DFT results

| compound | symmetry | system | observed | theory | theoretical smallest direct gap [eV] |
|---|---|---|---|---|---|
| tetragonal Ta2O5 | I4/mmm, #139 | external pressure of 20 GPa | Ta2O5 (Amm2) at ambient pressure: band gap = 4.0 eV (powder, diffuse reflectance) | r²SCAN+rVV10 | 1.991 |
| trigonal ordered Na0.5Li2.5P | P3m1, #156 | -1% (0001) biaxial strain | - | LDA | 1.529 |